First-principles data

crystal; space group; system; theory; remark; result; measured
orthorhombic LuFeO3(001) slab; -; 10.1 Å thin film; PBEsol; doubtful; work function φ 4.24 eV; LuFeO3 (hexagonal, P63cm): work function 4.6 eV (film, (001) face, UPS)
trigonal YScPt2Ga2; P-3m1; -; r²SCAN; -; energy of the highest-frequency phonon mode 33 meV; -
CsCl-type YIr; -; -; r²SCAN; -; "ε2 at 0.5 eV excluding the intraband (Drude) term 160; ε2 at 0.75 eV excluding the intraband (Drude) term 88; ε2 at 1 eV excluding the intraband (Drude) term 48; ε2 at 1.25 eV excluding the intraband (Drude) term 31; ε2 at 1.5 eV excluding the intraband (Drude) term 20; ε2 at 2 eV excluding the intraband (Drude) term 9.5"; -
rock salt GaN; Fm-3m; -; r2SCANh; -; ΔEf -0.20 eV per atom; GaN (P63mc): formation enthalpy -160 kJ/mol, or -0.85 eV/atom
orthorhombic CuCoSnS4; Imma; 600 K; r²SCAN; -; "κL along a 3.7 W/(m·K); κL along b 3.5 W/(m·K); phonon thermal conductivity parallel to c 3.4 W/(m·K)"; -
Sb2SSeTe; C2/m; -3% biaxial strain in the (100) plane, other dimensions held; rev-vdW-DF2; -; "strain energy 18.50 meV per atom; average in-plane stress (σxx + σyy)/2 (tensile > 0) -3.686 GPa"; -
rhombohedral BaNi4As2; R-3m; -; r²SCAN; -; "ħω_p (intraband, unscreened) 3.73 eV; minimum principal-axis bare plasma energy ħω_p,min 1.35 eV; lowest plasmon excitation energy 13.27 eV; plasmonic figure of merit −ε′/ε″ at 633 nm 0.35; solar absorptance of an opaque sample 45 %; VLT (10 nm film) 40 %"; -
rhombohedral ErHCl; R-3m; -; r2SCAN+rVV10; -; "shear modulus 20.5 GPa; elastic modulus (E) 52.3 GPa; Poisson's ratio 0.28; density 6.43 g/cc; B 33.2 GPa"; -
rhombohedral NaGeBr3; R3c; -; r2SCAN+rVV10; -; "energy above the convex hull 19 meV per atom; cohesion energy 2.97 eV per atom; density 3.76 g/cc"; -
Lu3TlC; Pm-3m; holes; HSE06 with spin–orbit coupling; -; "absolute Seebeck coefficient S(T = 900 K) at doping level N = 1e+18 cm⁻³ -39 μV/K; absolute Seebeck coefficient S(T = 900 K) at doping level N = 1e+19 cm⁻³ -36 μV/K; absolute Seebeck coefficient S(T = 900 K) at doping level N = 1e+20 cm⁻³ -1 μV/K; absolute Seebeck coefficient S(T = 900 K) at doping level N = 1e+21 cm⁻³ 94 μV/K"; -
MgIrGa; I212121; -; r²SCAN; -; "absorption cross section per unit volume of a small sphere in water from 400 to 700 nm 19 μm²/μm³; absorption cross section per unit volume of a small sphere in water from 700 to 1350 nm 5.9 μm²/μm³"; -
Sc4C3; I-43d; temperature: 300; Boltzmann equation in PET-MAD, on a structure that the potential relaxed and DFT didn't; -; "fractional contribution of the wave-like channel to κph at room temperature from the BTE using a machine-learning potential (MLP) 7.53 %; Γ_4ph/Γ_total of heat-carrying modes (300 K, BTE, ML potential) 9.3 %; phonon MFP at 50% of cumulative κL at room temperature from the Boltzmann transport equation with an MLIP 20.1 nm; κL along a at room temperature (MLIP, BTE) 10.87 W/(m·K); lattice thermal conductivity κb at room temperature from BTE calculations with an ML potential 10.87 W/(m·K); phonon thermal conductivity along the c axis at room temperature from the BTE with an ML potential 10.87 W/(m·K)"; -